DFT results

MS-B86bl run on Au4Ti (I4/m, no. 87), (100)-oriented surface, 9.7 Å film finished: density of states within about 0.2 eV of the Fermi level = 0.607 states/eV per atom
r2SCAN+rVV10 run on NH4CH2NS2 (Pca21) finished: mean Bader basin volume (C) = 8.7 Å³, mean Bader basin volume (H) = 3.0 Å³, mean Bader basin volume (N) = 15.8 Å³, mean Bader basin volume (S) = 30.0 Å³
r2SCAN+U+rVV10 run on MnKSbI6 (P312, no. 149) finished: quadrupole coupling size (Mn) = 1.63 MHz, highest NQR line (Mn) = 0.490 MHz, field gradient Vzz (Sb) = -0.31 ×10²¹ V/m², field gradient's asymmetry (Sb) = 0.04, quadrupole coupling size (Sb) = 4.01 MHz, highest NQR line (Sb) = 1.20 MHz
r2SCAN + spin-orbit coupling run on ordered Ge0.1875Si0.8125 (P1, no. 1), mobile holes (h⁺) (remark: The undoped crystal's own electrons and holes change the coefficient by 10 μV/K or more up to 10¹⁹ per cm³ at 900 K, and the second set's often at heavier doping and lower temperature too. Those values hang on the gap, and on giving electrons and holes the same relaxation time. r2SCAN usually makes a gap too narrow. HSE06 gives these bands a gap of 1.07 eV) finished: Seebeck coefficient at 600 K (doping 1e+18 per cm³) = 586 μV/K, Seebeck coefficient at 600 K (doping 1e+19 per cm³) = 396 μV/K, Seebeck coefficient at 600 K (doping 1e+20 per cm³) = 208 μV/K, Seebeck coefficient at 600 K (doping 1e+21 per cm³) = 57 μV/K
r2SCAN run on DyAsSe (Pnma) finished: colour CIELAB (L*) = 72, colour CIELAB (a*) = -2, colour CIELAB (b*) = 11, colour CIELAB (C*) = 12
PBEsol+DMFT run on infinite-layer NiPrO2 finished: largest lasting moment of a d shell in the paramagnet = 0.724 μB, largest instantaneous moment of a d shell = 1.077 μB, mass enhancement of the quasiparticles = 8.688
r2SCAN run on B4AlPSb4 (R3m, no. 160) finished: density = 5.243 g/cm³, mean distance to the nearest neighbour = 2.228 Å, lattice constant a = 3.703 Å, lattice constant c = 47.05 Å, mean distance from the B site to its 4 nearest neighbours = 2.242 Å
r2SCAN+rVV10 run on BaHgUBr6 (P-31c) finished: electrons per atom (filled shells, Ba 5p) = 6.0, band centre from the valence band top (filled shells, Ba 5p) = -13.12 eV, electrons per atom (filled shells, Hg 5d) = 10, band centre from the valence band top (filled shells, Hg 5d) = -4.52 eV, electrons per atom (filled shells, U 6d) = 2.2, electrons per atom (filled shells, U 5f) = 2.9
r2SCAN+rVV10 run on SnCdHgSe4 (I-4, no. 82) finished: mean Bader charge (Hg) = 0.41 e, mean Bader charge (Cd) = 0.77 e, mean Bader charge (Sn) = 1.26 e, mean Bader charge (Se) = -0.61 e
r2SCAN run on Pt3NiY2Ge4 (P-4m2, no. 115), (112)-oriented surface, PtGe-terminated, with Y2NiPtGe2 beneath finished: outer atoms move out from slab middle (Pt) = -0.30 Å, outer atoms move out from slab middle (Ge) = -0.10 Å
PBEsol run on PdK2H6 (Fm-3m, no. 225), on the lattice of Rb2PdH6 finished: lowest optical phonon at the zone centre (negative if imaginary) = 85.79 cm⁻¹, mean electronic relative permittivity = 2.747, long-wavelength refractive index (mean over directions) = 1.657, birefringence (extraordinary less ordinary index) = 0.000
r2SCAN run on half-Heusler BiNiY (F-43m, no. 216) finished: formation energy = -0.76 eV per atom
r2SCAN shifted to the HSE06 gap run on PrNdN2 (R-3m) (remark: 4f levels left out) finished: computed onset above band gap = 0.11 eV, onset of direct absorption at 10 per μm = 0.72 eV, direct absorption at 589 nm = 24 per μm, efficiency of an ideal solar cell 0.5 μm thick by direct absorption = 16.4 %
r2SCAN run on IrPdSi2 (Pmc21) finished: absorption of a small sphere in water (400 to 700 nm) = 9.7 μm²/μm³, absorption of a small sphere in water (700 to 1350 nm) = 5.3 μm²/μm³
r2SCAN run on PtPa2 (Fmmm, no. 69), (130)-oriented surface finished: work function = 3.45 eV
r2SCAN with HSE06 band edges run on Aurivillius-phase W2Bi2O9 (Pbcn, no. 60), Pb_Bi finished: transition level above valence band (+1/-1) = 1.14 eV, transition level below conduction band (+1/-1) = 2.43 eV
r2SCAN run on Ag2IrSc8 (C2/m, no. 12) finished: states at the Fermi level = 0.44 per eV per atom
r2SCAN+rVV10 run on ordered GeSe0.75S0.25 (P-1, no. 2), at 300 K finished: median free path (heat carriers) = 36 nm, median speed (heat carriers) = 1.8 km/s, median lifetime (heat carriers) = 18 ps
r2SCAN run on alpha-Mn-type Re24Hf5 finished: interband ε2 (0.5 eV) = 83, interband ε2 (0.75 eV) = 51, interband ε2 (1 eV) = 51, interband ε2 (1.25 eV) = 39, interband ε2 (1.5 eV) = 32, interband ε2 (2 eV) = 39
r2SCAN run on BaRhRuO6 (P312), at 600 K finished: median speed (heat carriers along the best direction) = 2.1 km/s, median lifetime (heat carriers along the best direction) = 2.4 ps
r2SCAN run on Mg3Pd4As (R-3m) finished: electrons per atom (filled shells, Pd 4d) = 9.5, band centre from the Fermi level (filled shells, Pd 4d) = -3.23 eV, electrons per atom (filled shells, As 4s) = 1.7, band centre from the Fermi level (filled shells, As 4s) = -11.44 eV, electrons per atom (filled shells, As 4p) = 3.9, band centre from the Fermi level (filled shells, As 4p) = -4.24 eV
PBEsol run on RbRhS2 (R-3m) finished: bulk modulus = 71 GPa
r2SCAN with HSE06 band edges run on In2CuAgS4 (I-42m, no. 121), V_In, in the growth that favours it most finished: formation energy with Fermi level at valence band top (charge +3) = 2.74 eV, formation energy with Fermi level at valence band top (charge +2) = 2.63 eV, formation energy with Fermi level at valence band top (charge +1) = 2.73 eV, formation energy with Fermi level at valence band top (charge 0) = 3.03 eV, formation energy with Fermi level at valence band top (charge -1) = 3.05 eV, formation energy with Fermi level at valence band top (charge -3) = 4.87 eV
LDA run on Fe3N (P6322, no. 182) finished: density of states within about 0.2 eV of the Fermi level = 0.777 states/eV per atom, spin polarisation near the Fermi level = -38.69 %, largest spin moment on one atom = 1.994 μB [experiment: ordered moment = 2.2 μB (powder, for Fe, 4.2 K, time-of-flight neutron diffraction)]